According to r²SCAN, Rh2S3 (R-3c) has a vibrational entropy S_vib at T = 50 K of 5.0 J/(mol K), a vibrational entropy S_vib at T = 100 K of 24.0 J/(mol K), a vibrational entropy S_vib at T = 200 K of 71.5 J/(mol K), a vibrational entropy S_vib at T = 298 K of 111.0 J/(mol K), a vibrational entropy S_vib at T = 600 K of 191.0 J/(mol K) and a vibrational entropy S_vib at T = 1000 K of 253.0 J/(mol K).
According to r²SCAN, EuSn(PO4)2 (C2/m) has a hull distance of 16 meV atom⁻¹, a cohesion energy of 5.45 eV atom⁻¹, a density of states at the Fermi level of 0.10 per eV per atom, a band value of the electronic specific heat coefficient of 2.8 mJ/(mol K²), a calculated density of 4.79 g cm⁻³ and a formation energy with SOC of -2.538 eV atom⁻¹.
According to r²SCAN, Sc2GaN (R-3m) has a hull distance of 86 meV atom⁻¹, a cohesion energy of 5.27 eV atom⁻¹, a density of states at the Fermi level of 0.46 per eV per atom, a band value of the electronic specific heat coefficient of 4.36 mJ/(mol K²) and a calculated density of 4.61 g cm⁻³.
At the r²SCAN level, RhAs (Pnma) shows a heat capacity at constant pressure (T = 300 K) of 49.0 J/(mol K), a heat capacity per unit mass at room temperature of 0.275 J g⁻¹ K⁻¹ and an electronic specific heat Cel of 0.6 J/(mol K).
At the r²SCAN level, Sr2NiIn2 (C2/m) shows a hull distance of 81 meV atom⁻¹, a cohesion energy of 2.98 eV atom⁻¹, a density of states at the Fermi level of 0.56 per eV per atom, a band value of the electronic specific heat coefficient of 6.65 mJ/(mol K²) and a calculated density of 5.37 g cm⁻³.
According to r²SCAN, LaMn4Ge6 (Cm) has a hull distance of 189 meV atom⁻¹, a cohesion energy of 3.81 eV atom⁻¹, a density of states at the Fermi level of 0.35 per eV per atom, a band value of the electronic specific heat coefficient of 9.0 mJ/(mol K²) and a calculated density of 6.56 g cm⁻³.
According to r2SCAN+rVV10, Sr4PdBi2Sb2 (C2/m) has a hull distance of 91 meV atom⁻¹, a cohesion energy of 3.50 eV atom⁻¹, a density of states at the Fermi level of 0.05 per eV per atom, a band value of the electronic specific heat coefficient of 1.08 mJ/(mol K²), a calculated density of 6.30 g cm⁻³ and a formation energy with SOC of -0.954 eV atom⁻¹.
According to r2SCAN+DMFT at 600 K with a fixed double counting, Ti3GeC2 (P6_3/mmc) has a relative DMFT spectral weight of the magnetic ions at the poorer gap edge (taken as 0 for no gap or a gap set by a wide band) of 0.00 % and an electronic heat capacity coefficient by DMFT of 4.98 mJ/(mol K²). When it is measured, the Sommerfeld coefficient is 6.42 mJ/(mol K²) (MAX phase, low-temperature heat capacity).
According to PBEsol+DMFT, MoPt2 (Immm) (ε_biax = +1% in the (010) plane) has a Sommerfeld coefficient γ of 4.905 mJ/(mol K²).
According to r2SCAN+rVV10, a-YSiAlOxNy (Y:Si:Al = 37:33:30, O:N = 85:15) (remark: a learned potential made the glass) has a vibrational entropy (300 K) of 1.95 k_B per atom and an E_ZPE of 85.5 meV atom⁻¹.
According to r²SCAN, MnNi9Cu2 (P4/mmm) has a hull distance of 38 meV atom⁻¹, a cohesion energy of 4.44 eV atom⁻¹, a density of states at the Fermi level of 0.68 per eV per atom, a band value of the electronic specific heat coefficient of 19.3 mJ/(mol K²) and a calculated density of 9.06 g cm⁻³.
According to r²SCAN, MnZn6Ga (Amm2) has a hull distance of 57 meV atom⁻¹, a cohesion energy of 1.87 eV atom⁻¹, a density of states at the Fermi level of 0.31 per eV per atom, a band value of the electronic specific heat coefficient of 5.76 mJ/(mol K²) and a calculated density of 7.42 g cm⁻³.
At the r2SCAN+rVV10 level, La6NiAs2 (P-62m) shows a hull distance of 52 meV atom⁻¹, a cohesion energy of 4.88 eV atom⁻¹, a density of states at the Fermi level of 0.95 per eV per atom, a band value of the electronic specific heat coefficient of 20.16 mJ/(mol K²) and a calculated density of 6.99 g cm⁻³.
According to r²SCAN, NaTl2Cu2F6 (C2/m) has a hull distance of 132 meV atom⁻¹, a cohesion energy of 3.55 eV atom⁻¹, a density of states at the Fermi level of 0.91 per eV per atom, a band value of the electronic specific heat coefficient of 23.4 mJ/(mol K²), a calculated density of 6.34 g cm⁻³ and a formation energy with SOC of -1.851 eV atom⁻¹.
At the PBEsol+DMFT level, LiPtPd2 (P4/mmm) shows a Sommerfeld coefficient γ of 7.556 mJ/(mol K²).
According to PBEsol+DMFT, PdAg3Au3In5 (P3m1) has a Sommerfeld coefficient γ of 11.59 mJ/(mol K²).
According to r²SCAN, Mn2Pt5Zn (Pbam) has a hull distance of 4 meV atom⁻¹, a cohesion energy of 5.14 eV atom⁻¹, a density of states at the Fermi level of 0.39 per eV per atom, a band value of the electronic specific heat coefficient of 7.28 mJ/(mol K²), a calculated density of 16.21 g cm⁻³ and a formation energy with SOC of -0.577 eV atom⁻¹.
According to PBEsol+DMFT, CoAuCu (P3m1) (+3% biaxial strain in the (11-20) plane) has a Sommerfeld coefficient γ of 106.83 mJ/(mol K²).
According to r²SCAN, Sc2MnSnC (P4/mmm) has a hull distance of 0.0 meV atom⁻¹, a cohesion energy of 5.10 eV atom⁻¹, a density of states at the Fermi level of 0.18 per eV per atom, a band value of the electronic specific heat coefficient of 2.10 mJ/(mol K²), a calculated density of 5.35 g cm⁻³ and a formation energy with SOC of -0.673 eV atom⁻¹.
At the r²SCAN level, V5Zn (Cmmm) shows a hull distance of 10 meV atom⁻¹, a cohesion energy of 4.16 eV atom⁻¹, a density of states at the Fermi level of 1.21 per eV per atom, a band value of the electronic specific heat coefficient of 17.10 mJ/(mol K²) and a calculated density of 6.66 g cm⁻³.
At the PBEsol+DMFT at 600 K with a fixed double counting, paramagnetic level, Ti2Co (Fd-3m) shows a DMFT bandgap Eg in the PM phase of 0.0 eV, a m*/m_band (DMFT) of 1.22, a DMFT electronic specific heat coefficient per formula unit of 12.4 mJ/(mol K²), a maximum instantaneous local moment along a single axis (DMFT) of 1.65 Bohr magnetons and a largest persistent on-site moment along one axis in the paramagnetic DMFT solution of 0.19 Bohr magnetons. When Ti2Co (Fd-3m) is measured, the band gap is 0 eV (a metal, no gap) and the Sommerfeld coefficient is 5.85 mJ/(mol K²) (by heat capacity, on a single crystal).
According to r²SCAN, ZrFe2P2 (I4/mmm) has a hull distance of 46 meV atom⁻¹, a cohesion energy of 5.15 eV atom⁻¹, a density of states at the Fermi level of 0.36 per eV per atom, a band value of the electronic specific heat coefficient of 4.25 mJ/(mol K²) and a calculated density of 6.98 g cm⁻³.
According to PBEsol+DMFT, TaCoPt2Al4 (P4/mmm) (cell parameters taken from TaCoNi2Al4) has a Sommerfeld coefficient γ of 14.792 mJ/(mol K²).
At the r2SCAN+rVV10 level, CdAlBiTe (R3m) shows a constant-volume heat capacity at 50 K of 46.0 J/(mol K), a constant-volume heat capacity at 100 K of 71.6 J/(mol K), a constant-volume heat capacity at 200 K of 89.6 J/(mol K), a constant-volume heat capacity at 298 K of 94.8 J/(mol K), a constant-volume heat capacity at 600 K of 98.4 J/(mol K) and a constant-volume heat capacity at 1000 K of 99.2 J/(mol K).
According to r2SCAN+rVV10, a-Si0.64Sr0.29Al0.07O1.675 (remark: a learned potential made the glass) has a vibrational entropy (300 K) of 2.09 k_B per atom and an E_ZPE of 90.8 meV atom⁻¹.
According to a learned potential, harmonic, at constant volume, on a structure that the potential relaxed and DFT didn't, CrNbO4 (I4_1md) has a MLIP harmonic CV(298 K) of 108.6 J/(mol K).
At the r²SCAN level, Tb2Fe2Si2C (C2/m) shows a hull distance of 0.0 meV atom⁻¹, a density of states at the Fermi level of 0.33 per eV per atom, a band value of the electronic specific heat coefficient of 5.46 mJ/(mol K²), a calculated density of 7.49 g cm⁻³ and a net magnetic moment excluding 4f moments of 0.00 μB per formula unit.
At the PBEsol+DMFT level, Sr2CoGe (R3m) shows a Sommerfeld coefficient γ of 14.096 mJ/(mol K²).
According to r²SCAN, Sc3RuIn3Ge2 (P-62m) has a hull distance of 66 meV atom⁻¹, a cohesion energy of 4.30 eV atom⁻¹, a density of states at the Fermi level of 0.30 per eV per atom, a band value of the electronic specific heat coefficient of 6.48 mJ/(mol K²) and a calculated density of 6.70 g cm⁻³.
At the r²SCAN level, Zr6MnS2 (P-62m) shows a hull distance of 117 meV atom⁻¹, a cohesion energy of 5.56 eV atom⁻¹, a density of states at the Fermi level of 0.70 per eV per atom, a band value of the electronic specific heat coefficient of 14.76 mJ/(mol K²) and a calculated density of 6.58 g cm⁻³.
According to r²SCAN, HfNi2ZnSb2 (I-42d) has a hull distance of 9 meV atom⁻¹, a cohesion energy of 4.19 eV atom⁻¹, a density of states at the Fermi level of 0.04 per eV per atom, a band value of the electronic specific heat coefficient of 0.48 mJ/(mol K²), a calculated density of 9.27 g cm⁻³ and a formation energy with SOC of -0.484 eV atom⁻¹.
At the r²SCAN level, Au7In3:Al (7 Al_In per 18 In sites) (remark: it fails the test of stability) shows a volume change relative to the constituent elements of -2.28 %, a formation energy of -0.2056 eV/atom and an energy above the convex hull of competing phases of 0.0151 eV/atom.